intermetallic AgAl3(111) slab (Pm-3m) | r²SCAN | E_surf: 0.7 J m⁻²
yttrium actinium cobalt boride (YAcCo4B4) (P4/mmm) | r²SCAN | electronic DOS at the Fermi energy: 0.38 per eV per atom
yttrium magnesium tin carbide (Y2MgSnC) (P4/mmm) | HSE | calculated bandgap energy: 0.0 eV
CH9Cl2N5 (P21/c) | r²SCAN+rVV10 | mean atomic volume: 10 Å^3/atom; vs experiment: volume 9.72 Å³/atom (293 K, diffraction)
HgSn4Se4 (C2/m), (711) surface | r²SCAN+rVV10 (remark: perhaps lowered by a distortion) | E_surf: 0.3 J m⁻²
4H-silicon carbide, Ru interstitial | r²SCAN with HSE06 band edges | (-2/-1) thermodynamic transition level above the valence band edge: 2.60 eV | (-2/-1) thermodynamic transition level below the conduction band edge: 0.55 eV
C6H6Te6 (P21/c) | PBEsol+D3 | calculated bandgap energy: 1.8 eV
aluminum titanium tin oxide (Al4TiSnO10) (Amm2) | MACE-MPA-0 (machine-learned potential) | formation energy: -2.9 eV atom⁻¹
Sr6CuFe2WO14 (C2) | r²SCAN+U (remark: the magnetic order is undecided) | maximum local magnetic moment: 3.70 μ_B | saturation magnetic polarisation J_s: 0.26 T | unsigned degree of spin polarisation at E_F: 100 % | energy advantage of parallel spin alignment over the best alternative arrangement: -22 meV per magnetic atom
Ag3SbF8 (C222) | r²SCAN+rVV10 | formation energy: -1.8 eV atom⁻¹
potassium yttrium palladium chloride (KYPdCl6) (P312) | HSE | calculated E_g^dir: 2.77 eV
RbKAu2C4 (I4/mmm) | GGA-PBEsol | m_h* (harmonic average over directions): 0.700 m0 | G_VRH: 18.29 GPa | Young's modulus (Voigt–Reuss–Hill average): 47.21 GPa | ω_max(Γ) of the simulation cell: 1987 cm-1 | mixing energy relative to KAuC2 and RbAuC2 in the P4/mmm structure: 4.182 meV per atom | VRH Poisson's ratio: 0.291
barium titanium tin oxide (Ba2TiSnO6) (Fm-3m) | HSE | lattice parameter a: 5.728 Å | c: 8.101 Å | density ρ: 6.713 g/cm³ | average nearest-neighbor distance: 2.163 Å
CaGeIrO5 (C2/c) | r²SCAN | splitting between the top valence band and the next same-spin band: 0.01 eV
MgSnP2O7 (P-1) | r²SCAN | conduction-band effective mass: 2.30 m0
Li2YPuTe4 (P2/m) | HSE | calculated bandgap energy: 1.5 eV